Simulation summary

r2SCAN run on Ga4Au5Cu (C2/m) finished: energy above hull = 50 meV/atom, cohesive energy = 3.37 eV/atom, states at Fermi level = 0.31 per eV per atom, unenhanced Sommerfeld coefficient = 7.2 mJ/(mol K²), density = 12.44 g/cm³, formation energy with spin-orbit coupling = -0.143 eV/atom
r2SCAN run on La2YAlO (P4/mmm) finished: energy above hull = 51 meV/atom, cohesive energy = 5.12 eV/atom, states at Fermi level = 0.69 per eV per atom, unenhanced Sommerfeld coefficient = 8.10 mJ/(mol K²), density = 5.63 g/cm³
r²SCAN+rVV10 run on thallium bismuth selenide (TlBiSe2) (R-3m) finished: vibrational entropy (50 K) = 46.8 J/(mol K), vibrational entropy (100 K) = 99.2 J/(mol K), vibrational entropy (200 K) = 163.2 J/(mol K), vibrational entropy (298 K) = 202.0 J/(mol K), vibrational entropy (600 K) = 271.2 J/(mol K), vibrational entropy (1000 K) = 322.0 J/(mol K)
r2SCAN run on reidite (zirconium orthosilicate) (ZrSiO4) finished: isochoric heat capacity (50 K) = 5.4 J/(mol K), isochoric heat capacity (100 K) = 27.6 J/(mol K), isochoric heat capacity (200 K) = 70.8 J/(mol K), isochoric heat capacity (298 K) = 97.8 J/(mol K), isochoric heat capacity (600 K) = 131.4 J/(mol K), isochoric heat capacity (1000 K) = 142.8 J/(mol K); vs lab value: ZrSiO4 (zircon, I41/amd): heat capacity = 101 J/(mol K) (293 to 323 K)
r2SCAN run on AuLaO3 (P2_1/m) finished: isochoric heat capacity (50 K) = 23.0 J/(mol K), isochoric heat capacity (100 K) = 49.0 J/(mol K), isochoric heat capacity (200 K) = 83.0 J/(mol K), isochoric heat capacity (298 K) = 100.5 J/(mol K), isochoric heat capacity (600 K) = 117.5 J/(mol K), isochoric heat capacity (1000 K) = 122.0 J/(mol K)
r2SCAN run on Ga2InIr2NiZr3 (Amm2) finished: energy above hull = 0.0 meV/atom, cohesive energy = 5.71 eV/atom, states at Fermi level = 0.43 per eV per atom, unenhanced Sommerfeld coefficient = 9.09 mJ/(mol K²), density = 10.39 g/cm³, formation energy with spin-orbit coupling = -0.813 eV/atom
r2SCAN run on Ir5Co (Cmmm) finished: energy above hull = 15 meV/atom, cohesive energy = 6.71 eV/atom, states at Fermi level = 0.80 per eV per atom, unenhanced Sommerfeld coefficient = 11.28 mJ/(mol K²), density = 20.51 g/cm³, formation energy with spin-orbit coupling = 0.009 eV/atom
r2SCAN run on Cs3SrB2O6 (P-3m1) finished: energy above hull = 42 meV/atom, cohesive energy = 5.10 eV/atom, states at Fermi level = 0.50 per eV per atom, unenhanced Sommerfeld coefficient = 14.0 mJ/(mol K²), density = 4.31 g/cm³
r2SCAN run on Hf2Nb2C3N (Pmmm) finished: lowest optical phonon at the zone centre (negative if imaginary) = 125.6 cm⁻¹, mean linear thermal expansion coefficient at 300 K = 5.947 10⁻⁶/K, mean Grüneisen parameter at 300 K = 1.834, heat capacity at constant pressure at 300 K = 153.76 J/(mol K), entropy at 298.15 K = 158.80 J/(mol K)
PBEsol+DMFT run on Mn6ZnGe (P-6m2) finished: electronic heat capacity coefficient γ = 147.04 mJ/(mol K²)
PBEsol+DMFT run on MAX-phase GaMo2C, -0.8% strain applied along the [0001] axis finished: electronic heat capacity coefficient γ = 5.812 mJ/(mol K²)
r2SCAN run on Mn4CaP12 (Im-3) finished: energy above hull = 81 meV/atom, cohesive energy = 3.71 eV/atom, states at Fermi level = 0.29 per eV per atom, unenhanced Sommerfeld coefficient = 11.7 mJ/(mol K²), density = 4.15 g/cm³
r2SCAN run on W–Zr–B glass (60 at.% W, 24 at.% Zr and 16 at.% B) (remark: a learned potential made the glass) finished: vibrational entropy at 300 K = 3.93 k_B per atom, zero-point energy = 37.9 meV/atom
r2SCAN run on TbNiZn (P-62m) finished: energy above hull = 4 meV/atom, states at Fermi level = 0.69 per eV per atom, unenhanced Sommerfeld coefficient = 4.92 mJ/(mol K²), density = 8.93 g/cm³
r2SCAN run on double perovskite IrNiLa2O6 finished: energy above hull = 0.0 meV/atom, cohesive energy = 6.07 eV/atom, states at Fermi level = 0.04 per eV per atom, unenhanced Sommerfeld coefficient = 1.0 mJ/(mol K²), density = 8.35 g/cm³, formation energy with spin-orbit coupling = -2.420 eV/atom
PBEsol+DMFT run on vanadium (V) (Im-3m), R-3m before relaxation finished: electronic heat capacity coefficient γ = 5.603 mJ/(mol K²); vs lab value: Sommerfeld coefficient = 9.8 mJ/(mol K²) (bcc)
r²SCAN+rVV10 run on GaSr2SbSe5 (Cmc2_1) finished: isochoric heat capacity (50 K) = 97.2 J/(mol K), isochoric heat capacity (100 K) = 170.1 J/(mol K), isochoric heat capacity (200 K) = 207.9 J/(mol K), isochoric heat capacity (298 K) = 216.9 J/(mol K), isochoric heat capacity (600 K) = 222.3 J/(mol K), isochoric heat capacity (1000 K) = 224.1 J/(mol K)
r2SCAN run on amorphous Fe70B24P6 (remark: a learned potential made the glass) finished: vibrational entropy at 300 K = 2.78 k_B per atom, zero-point energy = 53.4 meV/atom
r2SCAN run on HfMo5 (Cmmm) finished: energy above hull = 53 meV/atom, cohesive energy = 5.78 eV/atom, states at Fermi level = 0.55 per eV per atom, unenhanced Sommerfeld coefficient = 7.80 mJ/(mol K²), density = 11.15 g/cm³, formation energy with spin-orbit coupling = -0.032 eV/atom
r2SCAN run on FeB (Cmcm) finished: volume at 300 K = 8.15 Å³/atom, density at 300 K = 6.79 g/cm³, static bulk modulus = 254 GPa, bulk modulus at 0 K = 246 GPa, bulk modulus at 300 K = 242 GPa, heat capacity at constant pressure at 300 K = 37.0 J/(mol K); vs lab value: FeB (Pnma): volume = 8.23 Å³/atom (300 K, diffraction), density = 6.75 g/cm³, bulk modulus = 248 GPa (powder, X-ray diffraction in a diamond anvil cell to 24 GPa), heat capacity = 50.21 J/(mol K) (298.15 K)
r²SCAN+rVV10 run on KAg2RuBr8 (P-1) finished: energy above hull = 41 meV/atom, cohesive energy = 2.76 eV/atom, states at Fermi level = 0.48 per eV per atom, unenhanced Sommerfeld coefficient = 13.6 mJ/(mol K²), density = 4.92 g/cm³
r2SCAN run on AgAu7In2Sn2 (I4/mmm) finished: energy above hull = 75 meV/atom, cohesive energy = 3.27 eV/atom, states at Fermi level = 0.35 per eV per atom, unenhanced Sommerfeld coefficient = 9.8 mJ/(mol K²), density = 12.04 g/cm³, formation energy with spin-orbit coupling = -0.094 eV/atom
r²SCAN+U run on Sn2Co2BaO7 (C2/m) finished: vibrational entropy (50 K) = 16 J/(mol K), vibrational entropy (100 K) = 66 J/(mol K), vibrational entropy (200 K) = 175 J/(mol K), vibrational entropy (298 K) = 264 J/(mol K), vibrational entropy (600 K) = 450 J/(mol K), vibrational entropy (1000 K) = 598 J/(mol K)
PET-OMAD-S (machine-learned potential) run on VB3 (R-3m) finished: lowest optical phonon at the zone centre (negative if imaginary) = 327.5 cm⁻¹, mean linear thermal expansion coefficient at 300 K = 2.161 10⁻⁶/K, mean Grüneisen parameter at 300 K = 0.499, heat capacity at constant pressure at 300 K = 57.64 J/(mol K), entropy at 298.15 K = 37.220 J/(mol K)